Simulation summary

With rev-vdW-DF2, we obtain for SnSe2 (R-3m) a mean atomic volume of 26.2 Å^3/atom. Experimentally, SnSe2 (P-3m1) has a volume of 25.73 Å³/atom (diffraction).
With r2SCAN, we obtain for trigonal Cs₂KCl₃ (P-3m1) a mean atomic volume of 38.6 Å^3/atom.
With r2SCAN, we obtain for hexagonal Zr₃Hf₃GeSi₂ (P-62m) a mean atomic volume of 19.5 Å^3/atom.
With r2SCAN, we obtain for hexagonal GdV₆Ge₆ (P6/mmm) a mean atomic volume of 15.4 Å^3/atom.